DFT results

compound & symmetry & system & theory & remark & result & experimental value \\
\hline
ordered Si$_{0.5}$Ge$_{0.5}$ & #160 & - & PBE & - & lattice parameter a 3.961 angstrom; c lattice constant 38.81 angstrom & - \\
InGa$_{2}$PSb$_{2}$ & #119 & - & PBEsol & - & calculated bandgap 0.00 eV & - \\
Li$_{2}$Ti$_{3}$ReSi$_{3}$ & #38 & - & r2SCAN & - & crystal density 5.49 g/cm3; energy relative to the most stable decomposition products 147 meV/atom; atomisation energy per atom 4.78 eV/atom; Fermi-level density of states 0.53 per eV per atom & - \\
SrTl$_{4}$ & #139 & - & r2SCAN & - & net magnetic moment μ 0.00 Bohr magnetons per atom & - \\
Cr4C2SCl2 & P63/mmc & - & r2SCAN+rVV10 & - & crystal density 4.68 g/cm3; energy relative to the most stable decomposition products 1 meV/atom; atomisation energy per atom 4.71 eV/atom & - \\
EuYN$_{2}$ & #129 & - & r2SCAN & - & formation energy -1.51 eV/atom & - \\
RbAu$_{3}$Se$_{2}$ & #164 & - & r2SCAN+rVV10 & - & min. optical phonon freq. (Γ point) 41 1/cm; max. Gamma-point phonon frequency (incl. LO/TO splitting) 248 1/cm & - \\
TiWAlC & P-6m2 & - & r2SCAN & - & lattice parameter a 3.007 angstrom; c lattice constant 13.64 angstrom; crystal density 8.419 g/cm3; avg. NN distance r$_{NN}$ 2.278 angstrom & - \\
WAs$_{2}$ & #12 & - & PBEsol & - & mean distance between the tungsten site and the 11 closest atoms 2.788 angstrom & - \\
TiGe & #194 & - & optB88-vdW & doubtful & average Fermi velocity 2.631 10⁵ m/s & - \\
ScS & #194 & - & r2SCAN & - & formation energy -2.06 eV/atom & ScS (Fm-3m): formation enthalpy = -413 kJ/mol (powder, 298 K, mass-loss Knudsen effusion) \\
D022 NbAl$_{3}$ & - & +1% uniaxial strain along [110] & PBEsol & doubtful & bulk resistivity at room temperature 22.3 μΩ cm & - \\
Na$_{3}$VO$_{4}$ & #31 & - & r2SCAN & - & crystal density 2.60 g/cm3; energy relative to the most stable decomposition products -82 meV/atom; atomisation energy per atom 4.75 eV/atom & Na3VO4 (cubic): density = 2.722 g/cm³ \\
LaNiAs & P-6m2 & - & PBE & - & net magnetic moment μ 0.00 Bohr magnetons per atom & - \\
ScCo$_{2}$Sb & #225 & - & PBE & - & calculated bandgap 0.00 eV & - \\
cubic SrTiO$_{3}$ & #221 & - & PBEsol & - & direction-averaged optical dielectric constant 6.357; orientationally averaged refractive index in the long-wavelength limit 2.521; birefringence n$_{∥}$ − n$_{⊥}$ relative to the optic axis 0.000 & electronic permittivity = 6.2 (from n squared), refractive index = 2.41 (cubic, 298 K); SrTiO3 (phase not stated): size of the birefringence = 0.0024 (single crystal, fully 18O-substituted, approximate low-temperature maximum, under 1.40 kV/cm along [110], rotating analyzer) \\